Q: What does r²SCAN give for cubic Mn2FeGa (Fm-3m)?
A: The real relative permittivity (n² − k²) at 633 nm is -0.81 and the imaginary relative permittivity (2nk) at 633 nm is 18.

Q: What does HSE give for triclinic SrMo2O4 (P-1)?
A: The volume is 12.8 A^3/atom.

Q: What does GGA-PBEsol give for tetragonal La3PbN2 (I4/mmm)?
A: The volume is 24.0 A^3/atom.

Task: estimate the r²SCAN result for cubic Mg3MnCo2 (Fd-3m).
Answer: bulk modulus B_0 58 GPa

Q: What does r²SCAN give for MgCdHg2Se4 (I-42m)?
A: The average electron effective mass is 0.07 m_0.

Task: estimate the r²SCAN result for rhombohedral ordered Rb0.25K0.75NO3 (R32).
Answer: enthalpy of formation -1.03 eV atom⁻¹

Task: estimate the r²SCAN result for orthorhombic Ti3VC4 (Cmmm).
Answer: elastic compliance S11 at 0 K 2.08 1/TPa, elastic compliance S22 at 0 K 2.01 1/TPa, elastic compliance S33 at 0 K 2.08 1/TPa, elastic compliance S12 at 0 K -0.39 1/TPa, elastic compliance S13 at 0 K -0.45 1/TPa and elastic compliance S23 at 0 K -0.39 1/TPa

Q: What does r2SCAN+rVV10 give for trigonal Hg3ZrSe2Cl6 (P-3m1)?
A: The basal-plane hole effective mass is 1.9 m_0 and the hole effective mass along [001] is 1.6 m_0.

Q: What does r²SCAN give for tetragonal Sc5RuAu4 (P4/mmm)?
A: The ρ × λ (worst axis) is 11.5 ×10⁻¹⁶ Ω m².

Q: What does HSE give for monoclinic C4H8CrO5 (C2/c)?
A: The computed E_g is 4.24 eV.

Q: What does r²SCAN give for orthorhombic Pd6PH2 (Cmcm)?
A: The enthalpy of formation is -0.21 eV atom⁻¹.

Q: What does r2SCAN+rVV10 with HSE06 band edges give for a barium-for-potassium substitution in antifluorite potassium chloroplatinate (remark: further charges may be stable)?
A: The number of unpaired electrons (q = +1) is 0.00 and the number of unpaired electrons (q = 0) is 1.

Task: estimate the HSE result for trigonal RbCaRuCl6 (P312).
Answer: maximum absolute site-projected moment within Ru spheres 0.77 μ_B

Task: estimate the r²SCAN result for orthorhombic CaMg2Ir (Pnma).
Answer: absolute value of the nuclear quadrupole coupling constant of magnesium 11.6 MHz and highest NQR transition frequency for Mg 3.21 MHz

Task: estimate the r²SCAN result for the triclinic InAsO4·H2O (010) surface (P-1) (outermost layer H (out of OH), subsurface O, H, O (out of OH) and In).
Answer: tensile surface stress τ averaged over in-plane directions 0.5 N/m

Q: What does r²SCAN give for Cu2Ag2AuZn2 (C2/m)?
A: The bulk modulus B_0 is 124 GPa.

Experimentally, Ba13Sn8Si6As22 (I-42m) has a volume of 29.01 Å³/atom (296 K, diffraction).
Task: estimate the r2SCAN+rVV10 result for tetragonal Ba13Sn8Si6As22 (I-42m).
Answer: volume 29.2 A^3/atom

Q: What does r2SCAN+rVV10 give for the trigonal SrCa2Bi2 (0001) surface (P-3m1) (outermost layer Ca, subsurface Bi)?
A: The change in distance of the outermost Ca atoms from the slab midplane on relaxation is -0.09 angstrom.

Task: estimate the r²SCAN result for tetragonal Cu3Sc3SiSe8 (P-4).
Answer: average electron effective mass 0.64 m_0

Task: estimate the HSE06 with spin–orbit coupling result for SbAs3Se6 (P21/m).
Answer: intrinsic Seebeck coefficient at 600 K with DOS scattering -704 μV/K and intrinsic Seebeck coefficient at 900 K with DOS scattering -488 μV/K

Q: What does r2SCAN+U give for orthorhombic Mg14CoVO16 (Pmmm) (T = 300 K)?
A: The median mean free path of heat-carrying phonons is 210 nm, the median group speed of heat-conducting phonon modes is 5.7 km s⁻¹ and the median phonon scattering time for heat-carrying modes is 39 ps.

Task: estimate the r²SCAN result for monoclinic La2Ta3Ge4 (P2_1/c).
Answer: Bader volume averaged over La sites 20.8 Å3, Bader volume averaged over Ta sites 17.9 Å3 and Bader volume averaged over Ge sites 21.5 Å3

Q: What does r2SCAN+U give for monoclinic TaVO4 (P2_1/c) (T = 600 K)?
A: The cutoff frequency for 50% of the phonon heat transport is 88 cm^-1 and the cutoff frequency for 90% of the phonon heat transport is 261 cm^-1.

Task: estimate the r²SCAN result for Cr2FeIr6 (Fmmm).
Answer: DOS(E_F) (with SOC) 0.76 per eV per atom and cohesive energy including spin-orbit coupling 5.71 eV atom⁻¹

Task: estimate the r²SCAN result for the triclinic Fe4Ni3 (221) surface (P-1).
Answer: surface energy 2.29 J m-2

Task: estimate the MACE-MPA-0 (machine-learned potential) result for a neutral xenon interstitial defect in rhombohedral tristrontium dibismuthide (R-3c) (supercell of 30 atoms, under bismuth-rich conditions).
Answer: E_form -0.41 eV

Q: What does r²SCAN give for CaFeC2 (Cc)?
A: The enthalpy of formation is -0.05 eV atom⁻¹.

Q: What does r²SCAN give for NpPu2N3 (Immm)?
A: The net spin moment is 0.00 μB per atom.

Q: What does r2SCAN+rVV10 give for hexagonal SrAlGe (P-6m2)?
A: The E_surf for the lowest-energy termination of the most easily formed face is 0.94 J m-2 and the work function of the most stable termination of the lowest-energy surface is 3.20 eV.

Q: What does r2SCAN+rVV10 give for orthorhombic K3Cu5Se5 (Cmcm)?
A: The shear modulus is 13 GPa and the Young's modulus of elasticity is 35 GPa.

Q: What does GGA-PBEsol give for cubic CuIn4AlO8 (F-43m)?
A: The density of electronic states g(E) within roughly 0.4 eV on either side of the Fermi level is 0.425 states/eV per atom and the max. atomic spin moment m_s is 0.183 μ_B.

Task: estimate the r²SCAN result for rhombohedral Ca4HoAl15 (R-3m).
Answer: volume 19.4 A^3/atom